Simulation summary

HSE06 + SOC run on 2H-GaSb finished: ratio of a-axis electrical conductivity to relaxation time at room temperature without doping = 7.2e-05 ×10¹⁸ per Ω m s, ratio of a-axis electrical conductivity to relaxation time at 600 K without doping = 0.026 ×10¹⁸ per Ω m s, ratio of a-axis electrical conductivity to relaxation time at 900 K without doping = 0.25 ×10¹⁸ per Ω m s, σ_cc/τ at zero doping and T = 300 K = 1.1e-05 ×10¹⁸ per Ω m s, σ_cc/τ at zero doping and T = 600 K = 0.0062 ×10¹⁸ per Ω m s, σ_cc/τ at zero doping and T = 900 K = 0.098 ×10¹⁸ per Ω m s
r²SCAN run on Hf3InC [Cmcm, no. 63] finished: V_zz(In) = 16.8 ×10²¹ V/m², EFG asymmetry parameter η at the In site = 0.58, modulus of the indium nuclear quadrupole coupling e²Qq/h = 313 MHz, highest ν_NQR(In) = 50.8 MHz, V_zz(C) = 0.39 ×10²¹ V/m², EFG asymmetry parameter η at the C site = 0.31
r2SCAN with HSE06 band edges run on α-NaFeO2-type SrHfN2, Mn_Hf defect, optimal growth conditions for forming the defect (remark: further charges may be stable) finished: defect formation energy at mid-gap = 1.91 eV
r2SCAN+rVV10 run on orthorhombic FeAl6(001)/orthorhombic LaScO3(001) (remark: this method failed a lab check: work of separation) finished: work of separation (WoS) = 1.51 J/m²
r²SCAN run on WCr4Pt [F-43m, no. 216] finished: density of states at the Fermi energy including spin-orbit interaction = 1.07 per eV per atom, spin-orbit-corrected cohesive energy E_coh = 4.27 eV/atom
r²SCAN run on LiBaScF6 [P-31c, no. 163] finished: E_f = -4.0 eV/atom
r²SCAN run on PuPd7 [Fm-3m, no. 225] finished: ρ_calc = 12.72 g/cc, cohesive energy = 4.38 eV/atom, electronic DOS g(E_F) = 0.64 per eV per atom
r2SCAN+SOC run on La2Au3GaAl4 [C222, no. 21], Y_La defect, 1 of 6 replaced finished: density of states within about 0.4 eV of the Fermi energy = 0.404 states/eV per atom
r²SCAN run on LaFe2B2 [I4/mmm, no. 139] finished: R(450 nm) = 47 %, R(550 nm) = 45 %, R(633 nm) = 43 %, R(650 nm) = 44 %
r2SCAN+rVV10 run on TlGeS2 [Pnma] finished: Tl RMS displacement per axis at 298 K = 0.190 Å, Ge RMS displacement per axis at 298 K = 0.121 Å, S RMS displacement per axis at 298 K = 0.141 Å
HSE06+BSE run on pentaerythritol (C5H12O4), under 2 GPa pressure finished: binding energy of the first direct exciton = 1.261 eV, spectral position of the lowest-energy bright exciton = 5.788 eV, n(589 nm) with excitonic effects = 1.661
GGA-PBEsol run on Fe5SiAs [P4/mmm], -2% biaxial strain in the (001) plane finished: density of states within about 0.2 eV of the Fermi energy = 1.076 states/eV per atom, spin polarisation near the Fermi level = -69.25 %, largest local magnetic moment (spin contribution) = 2.143 Bohr magnetons, elastic strain energy = 1.713 meV atom⁻¹, half-trace of the in-plane stress tensor (compression negative) = -0.881 GPa
r²SCAN run on Sc2RuGa [P4/mmm, no. 123] finished: partial DOS of Sc 3d states at E_F per eV and Sc atom = 0.40, partial DOS of Ru 4d states at E_F per eV and Ru atom = 0.20, partial DOS of Ga 4s states at E_F per eV and Ga atom = 0.019, partial DOS of Ga 4p states at E_F per eV and Ga atom = 0.31
RPBE run on Li2Pt2In [R-3m] (remark: +1.18 eV on another face) finished: energy of adsorption of O minus that of CO using the Hammer–Hansen–Nørskov revised PBE (RPBE) functional = 1.79 eV
DFT-LDA run on In2O3(001) slab [C2/m, no. 12], d_slab = 6.6 Å (remark: doubtful: it includes the strain energy of another functional's geometry) finished: surface energy per unit area = 1.0 J/m²
r²SCAN run on FeAs2 [Pnnm], (101) surface, ending in As over Fe finished: isotropic surface stress f (tensile positive) = 0.8 N/m
HSE06 + SOC run on InP0.75Sb0.25/InAs on InAs(001) finished: conduction-band offset (InAs minus InP0.75Sb0.25) = -0.388 eV, valence-band offset (InP0.75Sb0.25 minus InAs) = 0.038 eV, calculated band gap E_g of InP0.75Sb0.25 = 0.650 eV, calculated band gap E_g of InAs = 0.300 eV
r²SCAN run on Nd2MgSnO6 [P21/c, no. 14] finished: ε_s = 17
GW (G0W0 from r2SCAN) run on ordered PbSe0.5Te0.5 [P3m1, no. 156] finished: calculated direct gap E_g,dir = 1.487 eV; vs experimental value: PbSe0.5Te0.5 (alloy, Fm-3m): band gap = 0.3 eV (300 K, optical gap)
r²SCAN run on PrPdSn [Pnma] finished: d_NN(Pd–Sn) = 2.73 Å, d_NN(Pr–Pd) = 3.17 Å
HSE run on BeZnSeTe [R3m, no. 160], +4.5% strain applied along the [1-100] axis finished: calculated direct gap E_g,dir = 2.117 eV
r²SCAN run on SrAu3Ge [I4mm, no. 107] finished: Im ε_inter at ħω = 3 eV = 8.5, Im ε_inter at ħω = 5 eV = 4.6
r²SCAN run on zinc-blende GaP [F-43m], Mg on Ga's site next to Te on P's site finished: binding energy E_b for Mg_Ga′ + Te_P• -> (Mg_Ga–Te_P)× (positive if bound) = 0.48 eV
r2SCAN with HSE06 band edges run on Zn2GaPN4 [I-4, no. 82], N_i defect, chemical potentials set by the host's decomposition products finished: defect formation energy at mid-gap = 5.73 eV
PET-OMat-S (machine-learned potential) run on KAlF2Cl2 [P4/mmm, no. 123] finished: G_VRH = 31.75 GPa, E_VRH = 78.94 GPa, C11 = 126.3 GPa, C12 = 17.34 GPa, C13 = 24.90 GPa, C33 = 81.28 GPa
r²SCAN run on Ba2CaAg2 [P4/mbm, no. 127], neutral V_Ca defect, in the calcium-rich limit finished: formation energy before geometry optimization = 0.93 eV
DFT-LDA run on ordered NaO4I0.5Br0.5 [I-4m2, no. 119] finished: reciprocal of the direction-averaged inverse hole effective mass = 2.165 m₀
r²SCAN run on La6RhPt5 [C2/m, no. 12] finished: real part ε_1 of the complex permittivity for 633 nm light = -14, imaginary relative permittivity (2nk) at 633 nm = 25
r²SCAN run on Y3Ir2Sn3 [Cmcm, no. 63] finished: density of states at the Fermi energy including spin-orbit interaction = 0.49 per eV per atom
HSE06 + SOC run on GeSiSe3 [C2/m, no. 12] finished: relaxation-time-normalized electrical conductivity of the undoped crystal along its most conductive axis at 900 K = 0.0014 ×10¹⁸ per Ω m s, σ/τ (no doping, second principal direction, T = 900 K) = 0.00033 ×10¹⁸ per Ω m s, intrinsic conductivity per relaxation time σ/τ at 900 K along the least conductive axis = 6.2e-05 ×10¹⁸ per Ω m s
r²SCAN run on Cu3Zn2 [Fdd2, no. 43] finished: d_NN(Cu–Zn) = 2.48 Å
r²SCAN run on SrBiF7 [P21/m, no. 11] finished: average phonon frequency of the Sr atoms = 123 cm^-1, average phonon frequency of the Bi atoms = 167 cm^-1, average phonon frequency of the F atoms = 292 cm^-1